First-principles data

In experiments on SiO2 (P42/mnm), the optical gap is 8.75 eV (single crystal, 290 K, optical absorption threshold). At the DFT (LDA) level, quartz (SiO2) (P3221, trigonal) shows a theoretical smallest direct gap of 6.236 eV. According to DFT-r2SCAN, CeNi2GeP (I4mm) has a net magnetic moment of 0.00 μB/atom. According to DFT-PBE, L21 Ru2TiGe has a volume of 14.1 Å³/atom. According to DFT-r2SCAN, BaSn2V2O8 (R-3m) has a volume of 18.9 Å³/atom.